Q: What does r2SCANh give for TlLaS2 in #166?
A: The net magnetic moment μ is 0.00 μB per atom.

Task: estimate the HSE06 hybrid DFT result for LaTa7O19 in #188.
Answer: net magnetic moment μ 0.00 μB per atom

Task: estimate the r2SCAN meta-GGA result for Sc6MnGa5 in #71.
Answer: net magnetic moment μ 0.19 μB per atom

Task: estimate the r2SCAN+rVV10 result for CuNiCoSnS4 in #82 (remark: the magnetic order is undecided).
Answer: net magnetic moment μ 0.00 μB per atom

Task: estimate the r2SCAN meta-GGA result for HfFe5 in #216.
Answer: net magnetic moment μ 1.95 μB per atom

Q: What does r2SCAN meta-GGA give for Hf2TiAu2C2 in #166?
A: The net magnetic moment μ is 0.00 μB per atom.

Q: What does DFT-LDA give for Pb2MnWO6 in #12 (uud state)?
A: The net magnetic moment μ is 0.15 μB per atom.

Q: What does GGA-PBEsol give for FeCoAl4O8 in F-43m (on the lattice of CdCoAl4O8)?
A: The net magnetic moment μ is 0.50 μB per atom.

Task: estimate the r2SCAN meta-GGA result for W8Mo2Fe in #12.
Answer: net magnetic moment μ 0.00 μB per atom

Q: What does GGA-PBEsol give for CuAl4 in #139?
A: The net magnetic moment μ is 0.00 μB per atom.

Task: estimate the r2SCAN+rVV10 result for Rb2PtTe2 in #71.
Answer: net magnetic moment μ 0.00 μB per atom

Q: What does r2SCAN meta-GGA give for Co2CrTe6 in #146?
A: The net magnetic moment μ is 0.00 μB per atom.

Task: estimate the r2SCAN+U+rVV10 result for CrF4 in #15.
Answer: net magnetic moment μ 0.00 μB per atom

Task: estimate the r2SCAN+rVV10 result for C10H12MnN2O6 in #15.
Answer: net magnetic moment μ 0.00 μB per atom

Q: What does r2SCAN meta-GGA give for O3-KCrS2?
A: The net magnetic moment μ is 0.75 μB per atom.

Task: estimate the r2SCAN meta-GGA result for a (110) film of V2Ga (about 11 Å thick, with Ge for the outermost Ga).
Answer: net magnetic moment μ 0.40 μB per atom

Task: estimate the HSE06+D3 result for MgSn2O3 in #63.
Answer: net magnetic moment μ 0.00 μB per atom

Task: estimate the r2SCAN+U result for PbCo2V2O8 in #110.
Answer: net magnetic moment μ 0.00 μB per atom

Task: estimate the r2SCAN meta-GGA result for Ba2CaRuSe6 in #87 ((001) biaxial strain, ε∥ = +2.4%, ε⊥ = 0).
Answer: net magnetic moment μ 0.11 μB per atom

Task: estimate the r2SCAN meta-GGA result for Sr3Fe3N5 in #2.
Answer: net magnetic moment μ 0.00 μB per atom

Q: What does r2SCAN meta-GGA give for ScZr2Ni in #99?
A: The net magnetic moment μ is 0.00 μB per atom.

Q: What does HSE06 hybrid DFT give for TaRhCo4 in #216?
A: The net magnetic moment μ is 1.27 μB per atom.

Task: estimate the rev-vdW-DF2 result for FeNbGe2 in #59 (90° magnetic spiral).
Answer: net magnetic moment μ 0.00 μB per atom

Task: estimate the r2SCAN+U result for CaFeRuO4 in #186 (remark: the magnetic order is undecided).
Answer: net magnetic moment μ 0.00 μB per atom

Q: What does r2SCAN meta-GGA give for V3In2Sn5 in #191 (remark: the magnetic order is undecided)?
A: The net magnetic moment μ is 0.07 μB per atom.

Task: estimate the r2SCAN+U result for WSi2O6 in C2/c (remark: the magnetic order is undecided).
Answer: net magnetic moment μ 0.22 μB per atom

Task: estimate the r2SCAN+U result for KFeGaF6 in #15.
Answer: net magnetic moment μ 0.44 μB per atom

Task: estimate the r2SCAN meta-GGA result for Cu2RhO2F in #11.
Answer: net magnetic moment μ 0.00 μB per atom

Q: What does r2SCAN+U give for BaCaCrF7 in #13?
A: The net magnetic moment μ is 0.30 μB per atom.

When VFeCoSi (alloy, Fm-3m) is measured, the saturation moment per atom is 0.525 μB (film, 10 K, saturation magnetisation).
Q: What does GGA-PBEsol give for VFeCoSi in #93?
A: The net magnetic moment μ is 0.42 μB per atom.

Task: estimate the r2SCAN meta-GGA result for BaTi2Bi2 in #139.
Answer: net magnetic moment μ 0.00 μB per atom

Q: What does r2SCAN+rVV10 give for β-HfNBr?
A: The net magnetic moment μ is 0.00 μB per atom.